At the DFT (r2SCAN) level, Al on Si's site next to Al on Si's site in ZrSiO4 (space group I41/amd) shows a metastable (0/-1) defect level above the top of the valence band of 0.13 eV and a metastable (-1/-2) defect level above the top of the valence band of 0.40 eV. At the Boltzmann equation in r2SCAN level, TlBS2 (space group No. 166) shows a coherence fraction κ_C/(κ_P + κ_C) at 300 K from r2SCAN BTE calculations of 28.50 %, a ratio of largest to smallest principal lattice thermal conductivity at 300 K from the phonon Boltzmann equation at the r²SCAN level of 3.41, a κ_lat along the lowest-conductivity axis (T = 300 K, BTE, r²SCAN) of 0.32 W m-1 K-1, a mean ratio of phonon line width to phonon frequency at 300 K (DFT-BTE, r2SCAN) of 3.41 % and a directionally averaged lattice contribution to the thermal conductivity at 300 K (DFT, r2SCAN) of 0.837 W m-1 K-1. At the DFT (r2SCAN) level, Sr2CaF6 (space group Immm) shows an average vibrational frequency of the strontium atoms of 154 cm^-1, an average vibrational frequency of the calcium atoms of 212 cm^-1 and an average vibrational frequency of the fluorine atoms of 257 cm^-1. According to DFT (r2SCAN), NaCa5O6 (space group No. 12) has a d_NN(Ca–O) of 2.32 angstrom and a d_NN(Na–O) of 2.47 angstrom. When FeCl2 (R-3m) is measured, the formation enthalpy is -341.8 kJ/mol, or -1.181 eV/atom (298 K, review of thermochemical data). According to RPBE, lawrencite (FeCl2) (space group R-3m) has an enthalpy of formation of -0.72 eV atom⁻¹. According to DFT (r2SCAN), RbK2RhH6 (space group No. 225) has an electron effective mass m* of 0.52 m_0. According to DFT (r2SCAN), MgTi2 (space group Cmcm) has a mean Bader charge on magnesium atoms of 1.26 e and a mean Bader charge on titanium atoms of -0.63 e. According to DFT (r2SCAN), Ni2NbSb (space group No. 194) has an enthalpy of formation of -0.25 eV atom⁻¹. At the DFT (r2SCAN) level, Nb3Fe8Rh (space group No. 156) shows a distance between nearest iron atoms of 2.38 angstrom, a d_NN(Nb–Fe) of 2.72 angstrom and a d_NN(Fe–Rh) of 2.75 angstrom. According to r2SCAN+rVV10 with HSE06 band edges, the Ti6O(10-10)/hexagonal GaN(10-10) interface (remark: this method failed a lab check: a barrier's change between two metals on one substrate) has an n-type Schottky barrier height of 0.54 eV and a p-type Schottky barrier height of 2.66 eV. According to DFT (r2SCAN), EuPaIr2 (space group Pmmn) has a Eu 5d electron count per atom (filled states) of 1.6, a normalized first moment of the occupied Eu 5d projected density of states about E_F of -2.52 eV, a Eu 4f electron count per atom (filled states) of 6.8, a normalized first moment of the occupied Eu 4f projected density of states about E_F of -0.33 eV, a Pa 6d electron count per atom (filled states) of 3.0 and a normalized first moment of the occupied Pa 6d projected density of states about E_F of -3.29 eV. At the DFT (r2SCAN) level, Pd3Ga (space group No. 127) shows an unscreened Drude plasma energy of 4.54 eV, a minimum unscreened plasma energy over polarizations of 4.45 eV, a −ε_1/ε_2 at 633 nm of 0.22, a total solar absorptance of an opaque surface of 39 %, a visible light transmittance of a 10 nm film of 23 % and a spectral width of the hyperbolic regime of 0.00 eV. At the DFT (r2SCAN) level, RhVO4 (space group Cmcm) shows a constant-volume specific heat (Cv, 298 K) of 0.485 J/(g K). According to DFT (r2SCAN), Y2Pt3In5 (space group Cmc21) has a PDOS(E_F) of yttrium 4d orbitals per eV per atom of Y of 0.76, a PDOS(E_F) of platinum 5d orbitals per eV per atom of Pt of 0.22, a PDOS(E_F) of indium 5s orbitals per eV per atom of In of 0.063 and a PDOS(E_F) of indium 5p orbitals per eV per atom of In of 0.41. According to r2SCAN+rVV10, Li6PbI8 (space group No. 225) has an energy above the hull (EAH) of 15 meV per atom, a cohesive energy per atom of 2.85 eV atom⁻¹, a theoretical density of 4.70 g/cm3 and a formation enthalpy with spin-orbit coupling of -1.194 eV atom⁻¹. According to DFT (r2SCAN), D03 PrMg3 has a Pr 5d electron count per atom (filled states) of 3.5 and a normalized first moment of the occupied Pr 5d projected density of states about E_F of -1.45 eV. According to r2SCAN+rVV10, Ca2PbAlF9 (space group No. 2) has an averaged Ca self-IFC of 156 N/m, an averaged Pb self-IFC of 98 N/m, an averaged Al self-IFC of 397 N/m and an averaged F self-IFC of 119 N/m. According to r2SCAN+rVV10, La6IrTe2 (space group No. 189) has an enthalpy of formation of -1.03 eV atom⁻¹. At the DFT (r2SCAN) level, Ti4SnC2P (space group No. 187) shows a PDOS(E_F) of titanium 3d orbitals per eV per atom of Ti of 0.49, a PDOS(E_F) of tin 5s orbitals per eV per atom of Sn of 0.009, a PDOS(E_F) of tin 5p orbitals per eV per atom of Sn of 0.071, a PDOS(E_F) of carbon 2p orbitals per eV per atom of C of 0.025 and a PDOS(E_F) of phosphorus 3p orbitals per eV per atom of P of 0.15. Experiment gives LiF (Fm-3m) a zone-centre LO phonon of 665 cm⁻¹ (infrared optical spectra) and a Debye temperature of 730 K. At the DFT (r2SCAN) level, griceite (LiF) shows a phonon cut-off frequency ν_max of 659 cm^-1, a highest LO phonon frequency at Γ of 659 cm^-1, an average phonon frequency of 336 cm^-1, a Debye temperature θ_D from the average phonon frequency of 645 K, a largest phonon DOS gap of 0 cm^-1 and an energy of zero-point lattice vibrations of 62.5 meV per atom. According to r2SCAN + spin-orbit coupling, electrons in Sr3BiAs (space group Pmmn) (remark: The undoped crystal's own electrons and holes change the coefficient by 10 μV/K or more up to 10¹⁸ per cm³ at 900 K, and the second set's often at heavier doping and lower temperature too. Those values hang on the gap, and on giving electrons and holes the same relaxation time. r2SCAN usually makes a gap too narrow. HSE06 gives these bands a gap of 0.89 eV) has a thermoelectric power (TEP) at 900 K with doping of 1e+18 per cubic centimetre of -416 uV/K, a thermoelectric power (TEP) at 900 K with doping of 1e+19 per cubic centimetre of -495 uV/K, a thermoelectric power (TEP) at 900 K with doping of 1e+20 per cubic centimetre of -314 uV/K and a thermoelectric power (TEP) at 900 K with doping of 1e+21 per cubic centimetre of -152 uV/K. At the DFT (r2SCAN) level, the point defect Mg_Nb in Nb2GaC MAX phase (space group No. 194) (site fraction 1/16) shows a lattice parameter a of 3.134 angstrom, a lattice parameter c of 13.62 angstrom, an average distance from the dopant site to its 3 nearest neighbors of 2.247 angstrom and a change in cell volume per atom of 0.210 %. According to derived from AMSET without the carriers' screening of phonons (r2SCAN's bands fitted to HSE06's, with spin-orbit coupling), and from the phonons' Boltzmann equation (r2SCAN+rVV10), ZnBe2S3 (space group No. 43) has an n-type zT_max at 600 K with κ_lat extrapolated from 300 K of 0.072. According to hybrid DFT (HSE06), Li3U2PuS6 (space group C2/m) has a calculated minimum vertical gap between the valence and conduction bands of 0.21 eV. At the rVV10 level, face-centered cubic Ar shows a mean atomic volume of 33.7 A^3/atom. At the rVV10 level, a 2D sheet of Ca2HgI4 (space group No. 166) (2-layer) shows a cleavage energy of 0.24 J/m2. Measurements on PbTe (Fm-3m) find a bulk modulus of 40.1 GPa. According to LAK, rock-salt PbTe (space group Fm-3m) has a bulk modulus K of 36 GPa. At the r2SCAN + spin-orbit coupling level, La2AuP2O (space group No. 12) (remark: The undoped crystal's own electrons and holes change the coefficient by 10 μV/K or more up to 10¹⁹ per cm³ at 300 K, up to 10²⁰ at 600 K and up to 10²⁰ at 900 K, and the second set's often at heavier doping and lower temperature too. Those values, of which some even have their sign reversed, hang on the gap, and on giving electrons and holes the same relaxation time. r2SCAN usually makes a gap too narrow. HSE06 gives these bands a gap of 0.18 eV) shows a Seebeck coefficient along the most conductive principal axis at 300 K without doping of -145 uV/K, a Seebeck coefficient along the most conductive principal axis at 600 K without doping of 90 uV/K, a Seebeck coefficient along the most conductive principal axis at 900 K without doping of 86 uV/K, a Seebeck coefficient α without doping (second most conductive axis, T = 300 K) of 102 uV/K, a Seebeck coefficient α without doping (second most conductive axis, T = 600 K) of -114 uV/K and a Seebeck coefficient α without doping (second most conductive axis, T = 900 K) of -92 uV/K. According to hybrid DFT (HSE06), NiSbF5 (space group P-1) has a calculated bandgap energy of 5.36 eV. At the r2SCAN + spin-orbit coupling level, NASICON-type KZr2(AsO4)3 shows a spin splitting of the valence band of 0.00 meV, a VB spin-splitting coefficient α of 0.00 eV Å, a spin splitting Δ_CB of 0.00 meV and a spin-splitting coefficient α_CB of 0.00 eV Å. At the DFT (r2SCAN) level, SrAgZnF6 (space group No. 15) shows a density-of-states mass of conduction electrons of 24 m_0, an effective DOS N_c (T = 300 K) of 2.9e+21 cm^-3, a splitting between the lowest CB and the next like-spin CB of 3.39 eV, a hole mass of 39 m_0, an effective hole mass for density of states calculations of 17 m_0 and a valence band effective density of states N_v at 300 K of 1.7e+21 cm^-3. According to optB86b-vdW, Sr2Pd6Sn (space group No. 12) has an electronic DOS in a window of about ±0.4 eV centered on the Fermi energy of 0.363 states/eV per atom.